Computed values

DFT-r2SCAN run on orthorhombic MgCuAg14 (Amm2) finished: volume = 17.0 Å³ per atom
DFT-r2SCAN run on orthorhombic Pd5Cu (Cmmm) finished: volume = 14.4 Å³ per atom
DFT-PBEsol run on monoclinic BaPbHf2O6 (Cm) finished: volume = 15.6 Å³ per atom
DFT-PBEsol run on tetragonal Mn4CoAl5 (P4/mmm) finished: volume = 12.4 Å³ per atom
DFT-r2SCAN run on MnxSc1−xPd (x = 0.25) (Pm-3m), random alloy finished: volume = 17.1 Å³ per atom
r2SCAN+rVV10 run on YZnInSe3 (Pnma) finished: volume = 26.2 Å³ per atom
EAM (force field) run on tetragonal Cu2NiCo (P4/mmm) finished: volume = 11.4 Å³ per atom
r2SCAN+rVV10 run on tetragonal YSc2Sb3 (I4/mmm) finished: volume = 26.7 Å³ per atom
optB88-vdW run on orthorhombic PdNiSi2 (Pmm2) finished: volume = 13.3 Å³ per atom
r2SCAN+rVV10 run on orthorhombic SrIn2S4 (strontium indium sulfide) (Cccm) finished: volume = 25.6 Å³ per atom [lab value: SrIn2S4 (Fddd): volume = 25.66 Å³/atom (diffraction)]
DFT-PBEsol run on AlAs2GaN4 (I-4) finished: volume = 13.0 Å³ per atom
DFT-r2SCAN run on Sr3Ni4As4 (Immm) finished: volume = 19.4 Å³ per atom
DFT (LDA) run on Y2Ge2O7 (C2/c) finished: volume = 13.3 Å³ per atom [lab value: Y2Ge2O7 (P43212): volume = 13.01 Å³/atom (295 K, diffraction)]
DFT-r2SCAN run on orthorhombic HfOBr2 (Immm) finished: volume = 25.8 Å³ per atom
DFT-PBEsol run on monoclinic MnCu3Fe6Al6 (C2) finished: volume = 11.6 Å³ per atom
PET-OMAD-S (machine-learned potential) run on tetragonal LaRh2Si2N (I4/mmm), +3% equibiaxial strain in (100) finished: volume = 15.9 Å³ per atom
DFT-PBEsol run on tetragonal Y3Ru2Au (P4/mmm) finished: volume = 20.1 Å³ per atom
PET-OMat-S (machine-learned potential) run on Au2ZnGeTe4 (I-4) finished: volume = 31.0 Å³ per atom
DFT (LDA) run on AlAgCu4 (F-43m) finished: volume = 12.6 Å³ per atom
r2SCAN+SOC run on SnSiP2 (I-42d) finished: volume = 21.7 Å³ per atom
r2SCAN+rVV10 run on monoclinic K2SrNpBr8 (P2/m) finished: volume = 37.9 Å³ per atom
PET-OMat-S (machine-learned potential) run on trigonal BaCa2Br6 (P-31m), uniaxially strained by +2.4% along [0001] finished: volume = 38.5 Å³ per atom
DFT (LDA) run on VNi (Cmmm) finished: volume = 11.3 Å³ per atom
DFT-r2SCAN run on monoclinic Sc4Se3STe2 (C2), +2% equibiaxial strain in (010) finished: volume = 27.2 Å³ per atom
HSE12s run on monoclinic Rb4H4TeSSe2 (Cm) finished: volume = 30.8 Å³ per atom
DFT-r2SCAN run on tetragonal Tc5Si3 (I4/mcm) finished: volume = 13.3 Å³ per atom
PET-MAD-S 1.6 (machine-learned potential) run on monoclinic AlGa3TiO8 (Cm), 5 GPa finished: volume = 10.5 Å³ per atom
r2SCAN+rVV10 run on monoclinic Cs3GaSe3 (P2_1/c) finished: volume = 37.0 Å³ per atom
MACE-MPA-0 (machine-learned potential) run on tetragonal FeCo2AlC (P4/mmm), -1% equibiaxial strain in (100) finished: volume = 10.3 Å³ per atom
vdW-DF-cx run on thenardite-type silver sulfate finished: volume = 13.6 Å³ per atom [lab value: volume = 13.40 Å³/atom (diffraction)]
DFT-r2SCAN run on tetragonal Fr2CaH4 (I4/mmm) finished: volume = 24.2 Å³ per atom
r2SCAN+rVV10 run on In2Se3 (Fddd) finished: volume = 25.9 Å³ per atom [lab value: In2Se3 (R-3m): volume = 27.85 Å³/atom (diffraction)]